Crystal  Symmetry  Functional  Result  experiment
Ba2 Cu1 Pt3 Sn4  P-4m2, #115  r2SCAN meta-GGA  convex hull distance ΔE_hull 19 meV atom⁻¹; cohesive energy per atom 4.55 eV per atom; DOS at EF 0.47 per eV per atom; Sommerfeld constant without mass enhancement 11.1 mJ/(mol K²); crystallographic density Dx 9.63 g cm⁻³; formation enthalpy with spin-orbit coupling -0.723 eV per atom  -
Au1 Ca2 Ga3 Pt4  P-4m2, #115  r2SCAN meta-GGA  convex hull distance ΔE_hull 63 meV atom⁻¹; cohesive energy per atom 4.74 eV per atom; DOS at EF 0.36 per eV per atom; Sommerfeld constant without mass enhancement 8.5 mJ/(mol K²); crystallographic density Dx 11.12 g cm⁻³; formation enthalpy with spin-orbit coupling -0.828 eV per atom  -
La2 Sb2 Sr1  P4/mbm, #127  r2SCAN+rVV10  convex hull distance ΔE_hull 42 meV atom⁻¹; cohesive energy per atom 4.43 eV per atom; DOS at EF 0.31 per eV per atom; Sommerfeld constant without mass enhancement 3.70 mJ/(mol K²); crystallographic density Dx 6.01 g cm⁻³; formation enthalpy with spin-orbit coupling -1.237 eV per atom  -
Cu3Ag  C2/m  r2SCAN meta-GGA  convex hull distance ΔE_hull 75 meV atom⁻¹; cohesive energy per atom 3.56 eV per atom; DOS at EF 0.27 per eV per atom; Sommerfeld constant without mass enhancement 2.60 mJ/(mol K²); crystallographic density Dx 9.57 g cm⁻³  -
Zr6CN  P-31c  r2SCAN meta-GGA  convex hull distance ΔE_hull 67 meV atom⁻¹; cohesive energy per atom 6.56 eV per atom; DOS at EF 0.80 per eV per atom; Sommerfeld constant without mass enhancement 15.12 mJ/(mol K²); crystallographic density Dx 6.36 g cm⁻³  -
Cr1 Ra1 S2  P4/nmm, #129  r2SCAN+rVV10  convex hull distance ΔE_hull 0.0 meV atom⁻¹; cohesive energy per atom 4.51 eV per atom; DOS at EF 0.10 per eV per atom; Sommerfeld constant without mass enhancement 0.92 mJ/(mol K²); crystallographic density Dx 5.67 g cm⁻³; formation enthalpy with spin-orbit coupling -1.618 eV per atom  -
Cr1 Mn1 V1  P4mm, #99  r2SCAN meta-GGA  convex hull distance ΔE_hull 27 meV atom⁻¹; cohesive energy per atom 3.92 eV per atom; DOS at EF 0.46 per eV per atom; Sommerfeld constant without mass enhancement 3.27 mJ/(mol K²); crystallographic density Dx 6.63 g cm⁻³  -
V1 W2  Fmmm, #69  r2SCAN meta-GGA  convex hull distance ΔE_hull 31 meV atom⁻¹; cohesive energy per atom 6.93 eV per atom; DOS at EF 0.54 per eV per atom; Sommerfeld constant without mass enhancement 3.78 mJ/(mol K²); crystallographic density Dx 15.41 g cm⁻³; formation enthalpy with spin-orbit coupling -0.055 eV per atom  -
Al2 Ga1 Ni5  I4/mmm, #139  r2SCAN meta-GGA  convex hull distance ΔE_hull 53 meV atom⁻¹; cohesive energy per atom 4.61 eV per atom; DOS at EF 0.60 per eV per atom; Sommerfeld constant without mass enhancement 11.36 mJ/(mol K²); crystallographic density Dx 7.60 g cm⁻³  -
Ge2 Pd1 Sr8  C2/m, #12  r2SCAN meta-GGA  convex hull distance ΔE_hull 107 meV atom⁻¹; cohesive energy per atom 2.76 eV per atom; DOS at EF 0.44 per eV per atom; Sommerfeld constant without mass enhancement 11.6 mJ/(mol K²); crystallographic density Dx 3.91 g cm⁻³  -
SrPd2Bi  Pmmn  r2SCAN+rVV10  convex hull distance ΔE_hull 41 meV atom⁻¹; cohesive energy per atom 3.98 eV per atom; DOS at EF 0.52 per eV per atom; Sommerfeld constant without mass enhancement 4.96 mJ/(mol K²); crystallographic density Dx 8.83 g cm⁻³; formation enthalpy with spin-orbit coupling -0.603 eV per atom  -
TaNiAs  Pnma  r2SCAN meta-GGA  convex hull distance ΔE_hull 36 meV atom⁻¹; cohesive energy per atom 5.61 eV per atom; DOS at EF 0.12 per eV per atom; Sommerfeld constant without mass enhancement 0.84 mJ/(mol K²); crystallographic density Dx 12.41 g cm⁻³; formation enthalpy with spin-orbit coupling -0.450 eV per atom  -
Ca3 Ga8 In3  Immm, #71  r2SCAN meta-GGA  convex hull distance ΔE_hull 42 meV atom⁻¹; cohesive energy per atom 2.97 eV per atom; DOS at EF 0.30 per eV per atom; Sommerfeld constant without mass enhancement 9.9 mJ/(mol K²); crystallographic density Dx 5.61 g cm⁻³  -
Ca1 Sn2 Sr2  C2/m, #12  r2SCAN meta-GGA  convex hull distance ΔE_hull 91 meV atom⁻¹; cohesive energy per atom 3.15 eV per atom; DOS at EF 0.22 per eV per atom; Sommerfeld constant without mass enhancement 2.60 mJ/(mol K²); crystallographic density Dx 4.21 g cm⁻³; formation enthalpy with spin-orbit coupling -0.714 eV per atom  -
I6 Pu1 Rb1  C2/m, #12  r2SCAN+rVV10  convex hull distance ΔE_hull 122 meV atom⁻¹; cohesive energy per atom 2.69 eV per atom; DOS at EF 0.31 per eV per atom; Sommerfeld constant without mass enhancement 5.84 mJ/(mol K²); crystallographic density Dx 5.06 g cm⁻³; formation enthalpy with spin-orbit coupling -1.049 eV per atom  -
Y3Se2S2  C2/m  r2SCAN+rVV10  convex hull distance ΔE_hull 14 meV atom⁻¹; cohesive energy per atom 5.80 eV per atom; DOS at EF 0.29 per eV per atom; Sommerfeld constant without mass enhancement 4.76 mJ/(mol K²); crystallographic density Dx 4.50 g cm⁻³  -
Al5 Si1  Cmmm, #65  r2SCAN meta-GGA  convex hull distance ΔE_hull 96 meV atom⁻¹; cohesive energy per atom 3.68 eV per atom; DOS at EF 0.36 per eV per atom; Sommerfeld constant without mass enhancement 5.10 mJ/(mol K²); crystallographic density Dx 2.91 g cm⁻³  -
F12 K6 Sb1  R-3, #148  r2SCAN meta-GGA  convex hull distance ΔE_hull 66 meV atom⁻¹; cohesive energy per atom 3.62 eV per atom; DOS at EF 0.64 per eV per atom; Sommerfeld constant without mass enhancement 28.7 mJ/(mol K²); crystallographic density Dx 2.46 g cm⁻³; formation enthalpy with spin-orbit coupling -2.657 eV per atom  -
Al3 Ba1 Ga1  I4mm, #107  r2SCAN meta-GGA  convex hull distance ΔE_hull 0.0 meV atom⁻¹; cohesive energy per atom 3.49 eV per atom; DOS at EF 0.24 per eV per atom; Sommerfeld constant without mass enhancement 2.80 mJ/(mol K²); crystallographic density Dx 4.16 g cm⁻³  -
rhodium germanide (RhGe)  P2_1/c, #14  r2SCAN meta-GGA  convex hull distance ΔE_hull 64 meV atom⁻¹; cohesive energy per atom 5.15 eV per atom; DOS at EF 0.11 per eV per atom; Sommerfeld constant without mass enhancement 0.52 mJ/(mol K²); crystallographic density Dx 10 g cm⁻³  RhGe (P213): Sommerfeld coefficient 2.9 mJ/(mol K²) (from 4 to 7 K, from the heat capacity, on a polycrystal); RhGe (Pnma): density 9.7 g/cm³ (experimental, not X-ray)
Sr2BiHfO6  P21/c  r2SCAN meta-GGA  convex hull distance ΔE_hull 62 meV atom⁻¹; cohesive energy per atom 5.69 eV per atom; DOS at EF 0.28 per eV per atom; Sommerfeld constant without mass enhancement 6.7 mJ/(mol K²); crystallographic density Dx 7.50 g cm⁻³; formation enthalpy with spin-orbit coupling -2.710 eV per atom  -
Ir1 Ta1 Ti2  Ama2, #40  r2SCAN meta-GGA  convex hull distance ΔE_hull 0.0 meV atom⁻¹; cohesive energy per atom 6.71 eV per atom; DOS at EF 0.73 per eV per atom; Sommerfeld constant without mass enhancement 6.84 mJ/(mol K²); crystallographic density Dx 12.15 g cm⁻³; formation enthalpy with spin-orbit coupling -0.617 eV per atom  -
Ti8RhBi2  C2/m  r2SCAN meta-GGA  convex hull distance ΔE_hull 92 meV atom⁻¹; cohesive energy per atom 4.54 eV per atom; DOS at EF 0.73 per eV per atom; Sommerfeld constant without mass enhancement 18.9 mJ/(mol K²); crystallographic density Dx 7.58 g cm⁻³; formation enthalpy with spin-orbit coupling -0.203 eV per atom  -
Fe2AsTe3  Pm  r2SCAN meta-GGA  convex hull distance ΔE_hull 67 meV atom⁻¹; cohesive energy per atom 3.20 eV per atom; DOS at EF 0.18 per eV per atom; Sommerfeld constant without mass enhancement 2.52 mJ/(mol K²); crystallographic density Dx 7.76 g cm⁻³; formation enthalpy with spin-orbit coupling -0.030 eV per atom  -